scandium silver antimonide Sc$_3$Ag$_3$Sb$_4$ (space group I$\bar{4}$3d) by r2SCAN -> bulk modulus K 77 GPa
indium chromium oxide In$_{31}$CrO$_{32}$ (space group I4mm) by r2SCAN -> bulk modulus K 96 GPa
silver zinc gallium telluride AgZn$_2$GaTe$_4$ (space group I$\bar{4}$2m) by SG4 -> bulk modulus K 50 GPa
Ca2Mn3O8 (space group R-3m) by r2SCAN -> bulk modulus K 145 GPa; vs expt.: Ca2Mn3O8 (monoclinic layered, C2/m): bulk modulus 130 GPa (120 K, high-pressure neutron powder diffraction)
Mg2ZrIr (space group F-43m) by r2SCAN -> bulk modulus K 117 GPa
tin selenide Sn$_5$Se$_7$ (space group C2/m) by r2SCAN -> bulk modulus K 26 GPa
tantalum vanadium nitride TaVN (space group P3m1) by PET-OMat-S (machine-learned potential) -> bulk modulus K 233 GPa
SrY$_4$Mg$_5$ intermetallic (space group P4/mmm) by r2SCAN -> bulk modulus K 38 GPa
BiSnF7 (space group P21/c) by r2SCAN -> bulk modulus K 43 GPa
Cs2ZrO3 (space group Cmcm) by r2SCAN -> bulk modulus K 46 GPa
magnesium cadmium zinc telluride MgCdZn$_2$Te$_4$ (space group I$\bar{4}$2m) by r2SCAN -> bulk modulus K 44 GPa
tantalum molybdenum carbide Ta$_4$MoC$_4$ (space group I4/m) by r2SCAN -> bulk modulus K 292 GPa
Rb$_2$Bi$_2$(SeO$_3$)$_3$F$_2$ (space group Cm) by r2SCAN -> bulk modulus K 40 GPa
Co$_4$VO$_6$(PO$_4$) (space group C2) by r2SCAN+U -> bulk modulus K 130 GPa
TiNiZnIn intermetallic (space group F$\bar{4}$3m) by PBEsol -> bulk modulus K 136 GPa
K2Sn2O3 (space group C2/m) by r2SCAN+rVV10 -> bulk modulus K 31 GPa